DFT results

crystal & symmetry & case & method & remark & result & measured \\
\hline
E-type gadolinium pyrosilicate & Pnma, orthorhombic & 300 K & r²SCAN & - & median free path of the heat carriers 59 nm; median group velocity of heat-carrying phonons 2.9 km/s; median phonon scattering time for heat-carrying modes 17 ps & - \\
nickel monoaluminide & R$\bar{3}$m, rhombohedral & - & optB88-vdW & - & average volume per atom 13 A^3/atom & NiAl (Pm-3m): volume 11.96 Å³/atom (diffraction) \\
cobalt carbodiimide & P6$_3$/mmc, hexagonal & - & r2SCAN shifted to the HSE06 gap & - & direct absorption onset at α = 1 μm⁻¹ 3.21 eV; calculated absorption onset energy minus bandgap 0.02 eV; direct absorption onset at α = 10 μm⁻¹ 3.38 eV; α$_{dir}$(589 nm) 0.00 per μm; limiting efficiency of a 0.5-micrometre-thick solar cell based on the direct absorption spectrum 2.7 % & - \\
Tl2Te & P-3m1 & - & r2SCAN+rVV10 & - & bulk modulus K 23 GPa & - \\
Ca3Ga2Si4 & C2/m & - & r²SCAN & - & bulk modulus K 61 GPa & - \\
nickel hafnium tin sulfide (NiHfSnS$_3$) & Cmcm, orthorhombic & - & r2SCAN+rVV10 & - & minimum nickel–sulfur bond distance d$_{min}$ 2.25 angstrom; minimum hafnium–sulfur bond distance d$_{min}$ 2.51 angstrom; minimum nickel–tin bond distance d$_{min}$ 2.68 angstrom & - \\
gallium aluminum arsenide (GaAl$_3$As$_4$) & P$\bar{4}$3m, cubic & - & r²SCAN & - & D$_{calc}$ 4.09 g/cm3; decomposition energy (negative if stable) 3 meV per atom; atomisation energy per atom 3.72 eV atom⁻¹ & - \\
PbIF & P4/nmm & electrons & HSE06 with spin–orbit coupling & - & thermopower at 600 K for a doping level of 1e+18 cm⁻³ -476 uV/K; thermopower at 600 K for a doping level of 1e+19 cm⁻³ -282 uV/K; thermopower at 600 K for a doping level of 1e+20 cm⁻³ -117 uV/K; thermopower at 600 K for a doping level of 1e+21 cm⁻³ -75 uV/K & - \\
Cs$_2$TcBrCl$_5$ & I4mm, tetragonal & - & r2SCAN with spin–orbit coupling & - & orbital moment μ$_L$ of Br for spins parallel to the a axis 0.003 μ_B & - \\
hafnium nickel aluminum nitride (Hf$_3$NiAl$_2$N) & Fd$\bar{3}$m, cubic & - & r²SCAN & - & Re(ε) at 633 nm 1.3; ε$_2$ at 633 nm 18 & - \\
Ba$_2$CN$_2$F$_2$ & P$\bar{3}$m1, trigonal & - & PBEsol & - & ΔH$_f$ -2.2 eV atom⁻¹ & - \\
Ti$_2$PdAuAl$_2$ intermetallic & P$\bar{6}$m2, hexagonal & - & r²SCAN & - & Ti magnetic moment 0.69 μ_B; Pd magnetic moment 0.06 μ_B; Au magnetic moment 0.04 μ_B & - \\
cadmium mercury zinc selenide (CdHgZn$_6$Se$_8$) & P3m1, trigonal & in the unit cell of CdHgZn$_6$S$_8$ & HSE06 & - & calculated lowest direct bandgap 1.581 eV & - \\
potassium nickel bromide (KNiBr$_3$) & Pnma, orthorhombic & - & r2SCAN+U+rVV10 & - & mean Bader effective charge Q$_B$ of K 0.84 e; mean Bader effective charge Q$_B$ of Ni 1.03 e; mean Bader effective charge Q$_B$ of Br -0.62 e & - \\
Ti$_4$C$_2$SbTe & P$\bar{6}$m2, hexagonal & - & r²SCAN & - & minimum titanium–carbon bond distance d$_{min}$ 2.18 angstrom; minimum titanium–tellurium bond distance d$_{min}$ 2.82 angstrom; minimum titanium–antimony bond distance d$_{min}$ 2.89 angstrom & - \\
HfSiO$_4$(101) [I4$_1$/amd] on an IrO$_2$(100) [P4$_2$/mnm] substrate & - & - & r2SCAN+rVV10 & this method missed its lab check & bulk static dielectric constant of the film material along the film normal 11.4; optical permittivity ε$_{opt}$ of the film material (bulk crystal, along the film normal) 3.77 & - \\